Simulation summary

Task: estimate the r2SCAN+rVV10 result for the Cu(001)–TiO2-terminated SrTiO3(001) interface (remark: this method failed a lab check: a work of adhesion's change between two substrates).
Answer: work of separation W_sep 1.26 J m-2, W_ad (capped at 2γ_metal) 1.26 J m-2 and equilibrium wetting angle θ_eq 112 deg

Q: What does DFT (PBEsol) give for Bi2 Hg4 Rb3 (C2/m, #12)?
A: The G is 11 GPa and the Young's modulus E is 27 GPa.

Q: What does r2SCAN meta-GGA give for C1 Er1 Fe1(001) surface (P42/mmc, #131)?
A: The WF is 2.8 eV.

Task: estimate the HSE06 with spin–orbit coupling result for holes in Ga2TeS4 (I4/m).
Answer: thermopower at 300 K for a doping level of 1e+18 cm⁻³ 551 μV K⁻¹, thermopower at 300 K for a doping level of 1e+19 cm⁻³ 354 μV K⁻¹, thermopower at 300 K for a doping level of 1e+20 cm⁻³ 170 μV K⁻¹ and thermopower at 300 K for a doping level of 1e+21 cm⁻³ 60 μV K⁻¹

Q: What does r2SCAN meta-GGA give for RuTaO4 (I41md)?
A: The B/G is 2.54, the longitudinal sound velocity is 6.72 km s⁻¹, the transverse wave speed c_T is 3.41 km s⁻¹, the average sound velocity is 3.83 km s⁻¹, the T_D is 509 K and the minimum lattice thermal conductivity κ_min is 1.5 W m-1 K-1.

Q: What does r2SCAN meta-GGA give for Mg2Pd2Zn3 (C2/m) (remark: metallic, and in good metals electrons carry most of the heat)?
A: The B/G is 2.88, the longitudinal sound velocity is 4.54 km s⁻¹, the transverse wave speed c_T is 2.21 km s⁻¹, the average sound velocity is 2.48 km s⁻¹, the T_D is 299 K and the minimum lattice thermal conductivity κ_min is 0.81 W m-1 K-1.

Q: What does r2SCAN+rVV10 with HSE06 band edges give for a film of Hf(0001) on SrBi2Ta2O9(110) (remark: this method failed a lab check: a barrier's change between two metals on one substrate)?
A: The electron Schottky barrier is 0.0845 eV and the hole Schottky barrier is 3.65 eV.

Task: estimate the r2SCAN meta-GGA result for the neutral Sm vacancy (VSm) in Hg1 Sc1 Sm1 Tl1 (F-43m, #216) (samarium-rich environment).
Answer: formation energy E_f 1.4 eV

Q: What does r2SCAN meta-GGA give for In3 La1 N4 (Cm, #8)?
A: The formation energy per atom is -0.4 eV/atom.

Task: estimate the r2SCAN meta-GGA result for B2 Fe5 Si1 (I4/mcm, #140).
Answer: calculated band gap E_g 0.0 eV
As measured, B2 Fe5 Si1 (I4/mcm) has a band gap of 0 eV (metallic, no gap).

Q: What does r2SCAN+rVV10 with HSE06 band edges give for Cu2SiS3(010) covered by cubic CdS(110)?
A: The valence-band edge of CdS above that of Cu2SiS3 is -1.11 eV and the conduction-band edge of CdS above that of Cu2SiS3 is -1.50 eV.

Task: estimate the r2SCAN meta-GGA result for Bi3 Mo4 O16(100) surface (Cc, #9).
Answer: adsorption energy of intact H2 (r²SCAN) -0.08 eV

Q: What does r2SCAN+U give for Ca2 O6 Ti1 W1 (P-1, #2)?
A: The hole mass 3° off the ab-plane normal is 1.9 m_e, the effective mass of holes in a direction inclined at 3° to [110] is 4.0 m_e and the effective mass of holes in a direction inclined at 4° to [1−10] is 12 m_e.

Q: What does r2SCAN+rVV10 give for RbTlPdCl4 (Pmmm)?
A: The E_above_hull is 12 meV/atom, the crystal binding energy relative to isolated atoms is 3.18 eV/atom, the theoretical density is 4.18 g/cm3 and the formation enthalpy with spin-orbit coupling is -1.314 eV/atom.

Q: What does r2SCAN meta-GGA give for the (010) surface of Al5Sb3Te3 (Cm)?
A: The surface energy per unit area is 0.5 J m-2.

Task: estimate the vdW-DF3-opt1 result for MoNi2 (Cmcm).
Answer: electronic DOS in a window of about ±0.2 eV centered on the Fermi energy 0.565 states/eV per atom

Q: What does r2SCAN, from the elastic constants give for rutile tin(IV) oxide?
A: The v_L (polycrystal) is 7.01 km s⁻¹, the v_t (polycrystal) is 3.78 km s⁻¹ and the θ_D from the elastic constants C_ij is 534 K.
Measurements on SnO2 (P42/mnm) find a longitudinal speed of sound of 7.02 km/s (rutile), a transverse speed of sound of 3.4 km/s (cassiterite, mean value for mineral) and a Debye temperature of 570 K.

Task: estimate the r2SCAN+SOC result for As1 Cu1 Ge1 Te1 (R3m, #160).
Answer: volume per atom 25 Å³/atom

Q: What does r2SCAN meta-GGA give for Ba1 Mg13 (Fm-3c, #226)?
A: The G is 25.5 GPa, the Young's modulus E is 61.0 GPa, the Poisson coefficient is 0.20, the theoretical density is 2.06 g/cm3, the hydrostatic bulk modulus is 33.6 GPa and the A_U is 0.24.

Q: What does DFT (PBEsol) give for C1 Si1 Sn1 (P-3m1, #164)?
A: The electronic DOS in a window of about ±0.2 eV centered on the Fermi energy is 0.135 states/eV per atom.

Q: What does r2SCAN meta-GGA give for Ba4Dy2Cu6NiO15 (Cmmm) (remark: 4f moments left out)?
A: The net magnetic moment μ is 0.0 Bohr magnetons per atom.

Q: What does r2SCAN meta-GGA give for ZnTa2O6 (C2) (-1.2% biaxial strain in the (001) plane)?
A: The volume per atom is 12 Å³/atom.
As measured, unstrained ZnTa2O6 (Pbcn) has a volume of 11.32 Å³/atom (diffraction).

Q: What does r2SCAN+rVV10 give for Na4 Np1 Se5 (I4/m, #87)?
A: The calculated band gap E_g is 0.3 eV.

Q: What does r2SCAN meta-GGA give for Mn1 Si1 Y1 (P4/nmm, #129)?
A: The intensity reflection coefficient at 450 nm is 46 %, the intensity reflection coefficient at 550 nm is 47 %, the intensity reflection coefficient at 633 nm is 51 % and the intensity reflection coefficient at 650 nm is 50 %.

Q: What does r2SCAN meta-GGA give for F8 Sc2 Sr1 (C2/m, #12)?
A: The E_above_hull is 13 meV/atom, the crystal binding energy relative to isolated atoms is 5.79 eV/atom and the theoretical density is 4.31 g/cm3.

Task: estimate the the study of adsorption in BEEF-vdW (on RPBE's structures) result for As1 Cu1 Pd5(112) surface (P4/mmm, #123).
Answer: Bayesian error estimate σ for the adsorption energy of hydrogen (BEEF-vdW) 0.11 eV, Bayesian error estimate for the CO adsorption energy (BEEF-vdW) 0.19 eV and BEEF-vdW error estimate for the adsorption energy of H relative to that of CO 0.12 eV

Task: estimate the r2SCAN with spin–orbit coupling result for holes in the valence band of Ca5 S6 Sn1 (C2/m, #12).
Answer: maximum PF/τ at 300 K 13 ×10¹⁰ W/(m K² s), maximum PF/τ at 600 K 18 ×10¹⁰ W/(m K² s) and maximum PF/τ at 900 K 16 ×10¹⁰ W/(m K² s)

Q: What does r2SCAN meta-GGA give for Pd2 Sc4 Zn5 (P2/m, #10)?
A: The width of the energy range where the principal components of Re ε differ in sign is 0.00 eV and the mean imaginary part of the interband dielectric function from 800 to 2500 nm is 47.

Q: What does HSE06 hybrid DFT give for La1 Pt1 Sn1 (P-6m2, #187) (-3.6% (11-20) biaxial strain, out-of-plane dimension fixed)?
A: The softest optical mode frequency at q = 0 (negative if unstable) is 88.84 cm⁻¹.

Task: estimate the HSE06 with spin–orbit coupling result for an In0.8125Ga0.1875As/Al0.75Ga0.25As0.5625Sb0.4375 heterostructure, coherently strained to (001)-oriented InP.
Answer: conduction-band edge of Al0.75Ga0.25As0.5625Sb0.4375 above that of In0.8125Ga0.1875As 1.05 eV, valence-band edge of In0.8125Ga0.1875As above that of Al0.75Ga0.25As0.5625Sb0.4375 0.0684 eV, calculated band gap of In0.8125Ga0.1875As 0.421 eV and calculated band gap of Al0.75Ga0.25As0.5625Sb0.4375 1.54 eV

Q: What does r2SCAN meta-GGA give for Bi3 O7 Ta1 (P-1, #2)?
A: The B/G is 1.71, the longitudinal sound velocity is 4.01 km s⁻¹, the transverse wave speed c_T is 2.30 km s⁻¹, the average sound velocity is 2.56 km s⁻¹, the T_D is 309 K and the minimum lattice thermal conductivity κ_min is 0.79 W m-1 K-1.

Task: estimate the r2SCAN meta-GGA result for Ga5 Pd1 Ru4 (P4/mmm, #123).
Answer: interband ε_2 at 3 eV 11 and interband ε_2 at 5 eV 5.9